crystal & space group & case & method & result & lab value \\
\hline
ordered Zn2Ga0.5Al0.5 & F-43m, #216 & - & r2SCAN & Zn 3d electron count per atom (filled states) 10; normalized first moment of the occupied Zn 3d projected density of states about EF -8.21 eV; Ga 4s electron count per atom (filled states) 1.6; normalized first moment of the occupied Ga 4s projected density of states about EF -5.59 eV; Ga 4p electron count per atom (filled states) 2.7; normalized first moment of the occupied Ga 4p projected density of states about EF -4.22 eV & - \\
Sr2SnSe3F2 & Pnma, #62 & - & r2SCAN + SOC & r²SCAN bandgap including SOC 1.80 eV & Sr2SnSe3F2 (orthorhombic): band gap = 2.24 eV \\
perovskite LaWN3 & - & - & GW (G0W0@r2SCAN) & calculated band gap 1.9 eV & band gap = 1.2 eV (powder) \\
CuIrF6 & P-1, #2 & at 600 K & r2SCAN & median free path ℓ of the phonons that carry heat 8.6 nm; median phonon group velocity (heat-carrying modes) 2.5 km/s; median phonon lifetime (heat-carrying modes) 3.3 ps & - \\
Zr5Fe2 & C2/c, #15 & - & r2SCAN & stiffness matrix element C11 143 GPa; stiffness matrix element C12 66.2 GPa; stiffness matrix element C13 79.4 GPa; stiffness matrix element C22 135 GPa; stiffness matrix element C23 74.6 GPa; stiffness matrix element C33 133 GPa & - \\
BaZn4Ga2 & Cmmm, #65 & - & r2SCAN & plasma frequency 5.68 eV; r.m.s. Fermi speed 8.89 ×10⁵ m/s; product of electrical resistivity ρ and carrier mean free path λ 14.1 ×10⁻¹⁶ Ω m²; min. plasma freq. 5.07 eV; largest principal plasma frequency 5.97 eV; resistivity–mean free path product along the best axis 12.9 ×10⁻¹⁶ Ω m² & - \\
CoP2O7 & P-1, #2 & - & r2SCAN+U & V/N 11 Å³ per atom & - \\
ZnSn2O5 & Cmcm, #63 & hole transport & r2SCAN + SOC & Seebeck coefficient S at T = 600 K and doping concentration 1e+18 cm⁻³ 762 uV/K; Seebeck coefficient S at T = 600 K and doping concentration 1e+19 cm⁻³ 563 uV/K; Seebeck coefficient S at T = 600 K and doping concentration 1e+20 cm⁻³ 365 uV/K; Seebeck coefficient S at T = 600 K and doping concentration 1e+21 cm⁻³ 167 uV/K & - \\